Computed values

* orthorhombic Li₆MoNiAs₄ [I222, orthorhombic]: r²SCAN+rVV10 cell volume per atom 17 Å3/atom
* tetragonal CoPtNiGa [P4/nmm, tetragonal]: HISS (remark: doubtful) cell volume per atom 13 Å3/atom
* monoclinic LaP₅ [P2₁/m, monoclinic]: DFT (r2SCAN) cell volume per atom 22 Å3/atom
* ZrGeO4 [Cmmm], at 4 GPa: DFT-LDA cell volume per atom 11 Å3/atom [measured: ZrGeO4 (I41/a) at ambient pressure: volume = 10.41 Å³/atom (diffraction)]
* monoclinic WPO₄F [C2/c, monoclinic], (001) biaxial strain, ε = +2%: DFT (r2SCAN) cell volume per atom 14 Å3/atom
* trigonal W₂MoTe₆ [P3m1, trigonal]: r²SCAN+rVV10 cell volume per atom 27 Å3/atom
* Tl3Nd2SmSe6 [C2/m]: r²SCAN+rVV10 cell volume per atom 30 Å3/atom
* tetragonal Nb₂NiCu [P4/mmm, tetragonal]: DFT (r2SCAN) cell volume per atom 14 Å3/atom
* NbRuNiCu [Pmmm]: MACE-MPA-0 (machine-learned potential) cell volume per atom 14 Å3/atom
* tetragonal Y₅CuTe₄ [I4/m, tetragonal]: DFT (r2SCAN) cell volume per atom 28 Å3/atom
* tetragonal MgCd₂HgS₄ [I-42m, tetragonal], ε_[100] = +1.6%, uniaxial: DFT (PBEsol) cell volume per atom 24 Å3/atom
* trigonal CrTiSi₃C₅ [P3m1, trigonal], (0001) biaxial strain, ε = +0.5%: DFT (PBEsol) cell volume per atom 11 Å3/atom
* Tl2SrTiS4 [Pmn21]: r²SCAN+rVV10 cell volume per atom 29 Å3/atom
* Ba6GeO2 [C2/m]: r²SCAN+rVV10 cell volume per atom 38 Å3/atom
* tetragonal LaMnSb₂ [P4/nmm, tetragonal]: PET-OMat-S (machine-learned potential) cell volume per atom 26 Å3/atom
* monoclinic Cs₂SnZn₂Te₄ [C2/m, monoclinic]: DFT (r2SCAN) cell volume per atom 36 Å3/atom
* Co₀.₂₆₇Al₀.₇₃₃P [F-43m, cubic], random-alloy phase: DFT (r2SCAN) cell volume per atom 19 Å3/atom
* trigonal ZrSnSe₂Te₂ [P-3m1, trigonal], (0001) biaxial strain, ε = +1.5%: rev-vdW-DF2 cell volume per atom 30 Å3/atom
* monoclinic ordered Hg₀.₅Cd₀.₅O [C2/m, monoclinic]: r²SCAN+rVV10 cell volume per atom 15 Å3/atom [measured: volume = 15.04 Å³/atom (diffraction)]
* tetragonal LiBaN [P4₂/mmc, tetragonal]: DFT (r2SCAN) cell volume per atom 21 Å3/atom
* MoCo3Si5 [P3m1]: GFN1-xTB (tight binding) cell volume per atom 14 Å3/atom
* orthorhombic La₄InSnN [Cmcm, orthorhombic]: DFT (r2SCAN) cell volume per atom 31 Å3/atom
* triclinic TaMo₅ [P-1, triclinic]: EAM (force field) cell volume per atom 16 Å3/atom
* monoclinic Rb₃YU₂Se₆ [C2/m, monoclinic]: r²SCAN+rVV10 cell volume per atom 32 Å3/atom